Computed values

| crystal | space group | case | experiment | method | remark | result |
|---|---|---|---|---|---|---|
| trigonal SiC | P3m1, #156 | +1% uniaxial strain along [1-100] | unstrained SiC (R3m): volume 10.33 Å³/atom (diffraction) | GFN1-xTB (tight binding) | - | V/N 11.6 Å3/atom |
| cubic TaAg3 intermetallic | Pm-3m, #221 | - | - | DFT (PBEsol) | - | min. optical phonon freq. at Γ (imag. as negative) 73.62 cm-1 |
| TbNiPtGe | P21/c | no spin | - | DFT (PBE) | 4f levels left out | calculated bandgap energy 0.00 eV |
| α-LaS2 | P21/c, #14 | - | - | HSE06 hybrid DFT | - | calculated bandgap energy 1.14 eV |
| orthorhombic LiHF2 | Ibam, #72 | - | LiHF2 (R-3m): formation enthalpy -225.22 kcal/mol (298 K) | the learned potential PET-MAD, at its own relaxed structure and not DFT's | - | volume per atom (ML potential) 8.54 Å3/atom; MLIP formation energy -2.391 eV atom⁻¹; ΔE above competing phases (ML potential) 56 meV/atom |
| tetragonal BaPbF4 (barium lead fluoride) | P4/mmm, #123 | - | - | r2SCAN meta-GGA | - | theoretical density 6.29 g/cm3; energy relative to competing phases 7 meV/atom; cohesive energy 4.76 eV atom⁻¹ |
| cubic ZnBe3Te4 (zinc beryllium telluride) | P-43m, #215 | - | - | r²SCAN, averaged at 300 K | - | average hole effective mass 0.473 m₀ |
| NbCrCo2Sb2 | I-42d | - | - | DFT (PBE) | - | magnetic moment 0.50 Bohr magnetons per atom |
| AlB2-type ScB2 | P6/mmm, #191 | - | resistivity 15 μΩ cm (295 K) | r2SCAN meta-GGA | - | min. optical phonon freq. at Γ (imag. as negative) 418.9 cm-1; basal-plane resistivity due to electron-phonon scattering at 300 K 8.464 μΩ-cm; c-axis electron-phonon resistivity at 300 K 9.411 μΩ-cm; electron-phonon mass enhancement parameter λ 0.319; conduction-electron mean free path at 300 K 13.44 nm |
| Cd2BeSeTe2 | I-4m2 | - | - | PET-OMat-S (machine-learned potential) | - | min. optical phonon freq. at Γ (imag. as negative) 42.11 cm-1; mean κ_lat (T = 300 K) 5.969 W/(m·K); lattice thermal conductivity perpendicular to the c axis at 300 K 6.539 W/(m·K); average lattice thermal conductivity of the isotopically pure crystal at 300 K 6.124 W/(m·K) |
| trigonal CaAlSiH | P3m1, #156 | -3% biaxial strain in the (0001) plane | - | HSE06@PBE | - | calculated minimum direct energy gap 1.920 eV |
| CrB-type ThRu | - | - | - | r2SCAN meta-GGA | - | integrated solar absorptance A_sol of an optically flat surface 37 %; −Re(ε)/Im(ε) at a wavelength of 633 nm 0.00; reflectance (633 nm) 61 %; visible light transmission (VLT) at 10 nm film thickness 14 % |
| RbMgZrF7 | P21/m | - | - | r2SCAN meta-GGA | - | theoretical density 4.27 g/cm3; cohesive energy 5.21 eV atom⁻¹ |
| cubic NaMo2O6 (sodium molybdenum oxide) | Fm-3m, #225 | - | - | r²SCAN, from the optical spectrum | - | intraband plasma frequency 4.50 eV |
| tetragonal ordered Cd0.5Zn0.5O | P-4m2, #115 | - | - | PET-OMAD-S (machine-learned potential) | - | K_0 122 GPa |
| orthorhombic BaUOsO7 (barium uranium osmium oxide) | Cmcm, #63 | - | - | r²SCAN+rVV10 | - | K_0 69 GPa |
| orthorhombic Cs2S3 (cesium sulfide) | Cmc21, #36 | - | volume 34.21 Å³/atom (diffraction) | DFT (PBE) | - | V/N 36.9 Å3/atom |
| GaBP2 | P-4m2 | - | - | DFT (PBEsol) | - | unit cell dimension a 3.470 Å; cell parameter along the c axis 5.131 Å; theoretical density 3.829 g/cm3; mean distance to the closest neighbouring atom 2.102 Å; minimum first-shell distance around P 2.040 Å; maximum distance from P to its first-shell neighbors 2.290 Å |
| ZrSeS2 | Pm | carriers: electrons | - | derived from a calculation of masses (PBEsol's bands fitted to HSE06's, with spin-orbit coupling) | - | HSE06 limited electron DOS mass 0.44 m₀ |
| monoclinic PbCuOBr | P21/m, #11 | - | - | rev-vdW-DF2 | - | V/N 22.0 Å3/atom |
| AlBP2 | P-4m2 | +1% uniaxial strain along [100] | - | PBE0 | - | calculated bandgap energy 2.12 eV |
| rhombohedral K3AgTe2 (potassium silver telluride) | R-3c, #167 | - | - | r2SCAN meta-GGA | - | theoretical density 3.15 g/cm3; energy relative to competing phases 25 meV/atom; cohesive energy 2.63 eV atom⁻¹ |
| monoclinic Ba2Tl3Ga intermetallic | Cm, #8 | - | - | anisotropic Eliashberg theory in PBEsol | - | superconducting transition temperature from anisotropic Eliashberg theory 0.0 K |
| LiThCu4 | F-43m | - | - | DFT (PBE) | - | magnetic moment 0.00 Bohr magnetons per atom |